Calculated properties

Formula & Symmetry & Case & Theory & Remark & Result & lab value \\
\hline
amorphous Si48H28C18N6 at 1.951 g/cm³ & - & - & r2SCAN+rVV10 & a learned potential made the glass; the alloy has partly unmixed; this method failed its lab check; its conductivities tend to be low & Allen-Feldman thermal conductivity at 300 K 0.518 W/(m K); thermal diffusivity at 300 K 0.311 mm²/s & - \\
tetragonal LaAcCr$_2$O$_8$ & #119 & - & DFT-HSE06 & - & sizes of the largest moments within atomic spheres (Cr) 0.77 μB & - \\
monoclinic Na$_4$AcO$_4$ & #12 & - & DFT-HSE06 & - & sizes of the largest moments within atomic spheres (O) 0.44 μB & - \\
monoclinic Y$_3$Au$_4$Si$_2$ & #12 & - & DFT-r2SCAN & - & width of hyperbolic range 0.00 eV; mean interband ε2 from 800 to 2500 nm 38 & - \\
magnesium metagermanate ilmenite & - & +1% strain applied along the [0001] axis & DFT-PBEsol & - & volume 9.8 Å³/atom & unstrained MgGeO3 (R-3): volume = 9.67 Å³/atom (diffraction) \\
rhombohedral Au$_2$BiSb$_2$ & #166 & - & r2SCAN+rVV10 & - & formation energy 0.02 eV/atom & - \\
tetragonal BaWSe$_4$ & #141 & - & DFT-r2SCAN & - & lowest optical phonon at the zone centre (negative if imaginary) -25.71 cm⁻¹ & - \\
monoclinic Cr$_2$FePd$_8$ & #12 & - & DFT-r2SCAN & - & magnetic moment 0.00 μB/atom & - \\
orthorhombic CaTiO3 & Pnma & Ca on Ti's site, in the growth that favours it most & r2SCAN with HSE06 band edges & further charges may be stable; By its imaginary polar vibration the perfect crystal would distort at 0 K, and these numbers are for the undistorted form & formation energy with Fermi level in mid gap 1.94 eV & - \\
MgCdTe2 & I-42d & - & r2SCAN+rVV10 & - & rms displacement at 298 K (Mg, c) 0.142 Å; rms displacement at 298 K (Mg, perpendicular to c) 0.143 Å; rms displacement at 298 K (Cd, c) 0.151 Å; rms displacement at 298 K (Cd, perpendicular to c) 0.153 Å; rms displacement at 298 K (Te, c) 0.130 Å; rms displacement at 298 K (Te, perpendicular to c) 0.131 Å & - \\
orthorhombic CsAuCdSe$_2$ & #67 & - & PET-OMAD-S (machine-learned potential) & without LO-TO splitting & highest zone-center phonon 231 cm-1 & - \\
BaCu4Ga6 & P-6m2 & - & DFT-r2SCAN & metallic, and in good metals electrons carry most of the heat & bulk over shear modulus 1.99; longitudinal sound speed 4.31 km/s; transverse sound speed 2.37 km/s; mean sound speed 2.64 km/s; Debye temperature 307 K; minimum lattice thermal conductivity 0.77 W/(m K) & - \\
orthorhombic Ba$_4$SrS$_5$ & #71 & T = 600 K & r2SCAN+rVV10 & - & lattice thermal conductivity 2.4 W/(m K); isotopically pure lattice thermal conductivity 2.4 W/(m K); lattice thermal conductivity in 100 nm grains 1.6 W/(m K); lattice thermal diffusivity 1.9 mm²/s; isochoric heat capacity 1.30 MJ/(m³ K); heat capacity weighted anharmonic linewidth percent of frequency 5.7 & - \\
rhombohedral Ag$_3$CrTi$_3$S$_8$ & #166 & - & r2SCAN + SOC & - & orbital moments (spins along c, Ti) -0.008 μB; orbital moments (spins along a, Ti) -0.010 μB & - \\
monoclinic La$_4$PtO$_8$ & #12 & (110) surface plane & r2SCAN+U+rVV10 & the crystal distorts in a learned potential & surface semilocal ionisation energy 3.41 eV; surface semilocal electron affinity 1.08 eV & - \\
Nb & Im-3m & - & DFT-r2SCAN & - & magnetic moment 0.00 μB/atom & - \\